Simulation summary

Th$_{2}$BeO$_{4}$Se (space group No. 57)
functional: HSE06
calculated band-gap energy: 4.19 eV

Al$_{2}$MgTe$_{4}$ (space group No. 166)
functional: rev-vdW-DF2
mass density: 4.50 g cm⁻³

BAs (space group No. 216), on the lattice of BP
functional: HSE06@PBE
calculated minimum direct band gap: 4.351 eV
experiment: unstrained BAs (zinc blende, F-43m): smallest direct gap = 4.12 eV (300 K, spectroscopic ellipsometry)

Li2HfN2 (space group Pmma)
functional: r2SCAN
heat of formation: -1.25 eV/atom